DFT results

Zn₂Ti₃O₈ [#12] was studied in r2SCAN, where its enthalpy of formation equals -2.8 eV/atom.
Al₅PBi₂Sb₂ [#160] was studied in r2SCAN, where its enthalpy of formation equals -0.2 eV/atom.
Within MACE-MPA-0 (machine-learned potential), Ru₃Si [#123] is found to have an enthalpy of formation of -0.2 eV/atom.
Within r2SCAN, SrCaAg [C2/m] is found to have an enthalpy of formation of -0.2 eV/atom.
Within r2SCAN+rVV10, Tl₂Ga₄O₉ [#193] is found to have an enthalpy of formation of -1.7 eV/atom.
PdPt₃Te₈ [#148] was studied in LDA, where its enthalpy of formation equals -0.3 eV/atom.
Within revTPSS, ScAu₂ [#139] is found to have an enthalpy of formation of -0.8 eV/atom. When it is measured, the formation enthalpy is -250.2 kJ/mol (high-temperature direct synthesis calorimetry).
CsNpGeI6 [C2] was studied in r2SCAN+rVV10, where its enthalpy of formation equals -1.1 eV/atom.